Calculations on CaLaSn2 (Amm2) with PBEsol + SOC yield a Drude plasma energy of 2.5 eV, an RMS Fermi speed of 0.31 ×10⁶ m/s, a spin-summed density of states at the Fermi energy of 0.74 per eV per atom, an EPC constant λ of 0.37, a transport e-ph coupling strength (λtr) of 0.39 and a phonon energy at 50% of the integrated transport EPC strength λtr of 12 meV.
Calculations on Y3Pd20P6 (Fm-3m) with r2SCAN yield a Drude plasma energy of 2.9 eV, an RMS Fermi speed of 0.33 ×10⁶ m/s, a spin-summed density of states at the Fermi energy of 0.46 per eV per atom, an EPC constant λ of 0.52, a transport e-ph coupling strength (λtr) of 0.53 and a phonon energy at 50% of the integrated transport EPC strength λtr of 11 meV.
With PBEsol + SOC, we obtain for cubic Pb (No. 225) a Drude plasma energy of 8.8 eV, an RMS Fermi speed of 1.30 ×10⁶ m/s, a spin-summed density of states at the Fermi energy of 0.53 per eV per atom, an EPC constant λ of 1.57, a transport e-ph coupling strength (λtr) of 1.44 and a phonon energy at 50% of the integrated transport EPC strength λtr of 4.6 meV. In experiments on it, the plasma energy is 7.36 eV (from a Drude fit to permittivity) and the electron–phonon coupling constant is 1.55 (fcc).
With r2SCAN, we obtain for Sc3S4 (C2/m) a Drude plasma energy of 3.2 eV, an RMS Fermi speed of 0.51 ×10⁶ m/s, an Allen–Dynes logarithmically averaged phonon energy of 25 meV, a root-mean-square phonon energy ħω_2 weighted by electron–phonon coupling of 28 meV, a λ⟨ω²⟩ of 210 meV² and a phonon energy at which the cumulative electron-phonon coupling λ(ω) reaches half its total of 24 meV.
With r2SCAN, we obtain for tetragonal SrPd2P2 (No. 139) a Drude plasma energy of 5.0 eV, an RMS Fermi speed of 0.68 ×10⁶ m/s, an Allen–Dynes logarithmically averaged phonon energy of 12 meV, a root-mean-square phonon energy ħω_2 weighted by electron–phonon coupling of 18 meV, a λ⟨ω²⟩ of 170 meV² and a phonon energy at which the cumulative electron-phonon coupling λ(ω) reaches half its total of 10 meV.
Calculations on PrNiGa (Pnma) with r2SCAN yield a plasma energy ħω_p along a of 2.8 eV, a plasma frequency along the b axis of 2.9 eV and a ħω_p,c of 2.7 eV.
With r2SCAN, we obtain for orthorhombic NdSb2 (No. 64) a Drude plasma energy of 3.9 eV, an RMS Fermi speed of 0.79 ×10⁶ m/s, a spin-summed density of states at the Fermi energy of 0.28 per eV per atom, an EPC constant λ of 0.34, a transport e-ph coupling strength (λtr) of 0.57 and a phonon energy at 50% of the integrated transport EPC strength λtr of 10 meV.
With PBEsol + SOC, we obtain for cubic La3SnO (No. 221) a Drude plasma energy of 4.7 eV, an RMS Fermi speed of 0.49 ×10⁶ m/s, an Allen–Dynes logarithmically averaged phonon energy of 12 meV, a root-mean-square phonon energy ħω_2 weighted by electron–phonon coupling of 16 meV, a λ⟨ω²⟩ of 160 meV² and a phonon energy at which the cumulative electron-phonon coupling λ(ω) reaches half its total of 11 meV.
With r2SCAN, we obtain for Hf3C2N (P-3m1) a Drude plasma energy of 5.5 eV, an RMS Fermi speed of 0.98 ×10⁶ m/s, an Allen–Dynes logarithmically averaged phonon energy of 35 meV, a root-mean-square phonon energy ħω_2 weighted by electron–phonon coupling of 51 meV, a λ⟨ω²⟩ of 730 meV² and a phonon energy at which the cumulative electron-phonon coupling λ(ω) reaches half its total of 49 meV.
With r2SCAN, we obtain for orthorhombic Ti2ZnGa3 (No. 65) a Drude plasma energy of 4.5 eV, an RMS Fermi speed of 0.52 ×10⁶ m/s, an Allen–Dynes logarithmically averaged phonon energy of 22 meV, a root-mean-square phonon energy ħω_2 weighted by electron–phonon coupling of 26 meV, a λ⟨ω²⟩ of 160 meV² and a phonon energy at which the cumulative electron-phonon coupling λ(ω) reaches half its total of 22 meV.
With r2SCAN, we obtain for MoRu3 (P-6m2) a plasma energy ħω_p along a of 7.4 eV and a ħω_p,c of 6.5 eV.